[DFT-r2SCAN] tetragonal Fe2AlSi (space group No. 123): ε″ (interband, 0.5 eV) = 8.1, ε″ (interband, 0.75 eV) = 4.4, ε″ (interband, 1 eV) = 3.6, ε″ (interband, 1.25 eV) = 5.6, ε″ (interband, 1.5 eV) = 9.6, ε″ (interband, 2 eV) = 17
[DD-RSH-CAM] BaSrHf2O6 (space group R3), +1.5% shear strain between [0001] and [11-20]: calculated energy gap = 7.5 eV
[DFT-r2SCAN] Ca2RhCuN (space group P4/mmm): R(450 nm) = 55 %, R(550 nm) = 58 %, R(633 nm) = 60 %, R(650 nm) = 60 %
[PET-MAD-S 1.6 (machine-learned potential)] orthorhombic CsPbBr3 (space group No. 62): mean atomic volume = 38 Å3/atom [observed: volume 39.66 Å³/atom (293 K, diffraction)]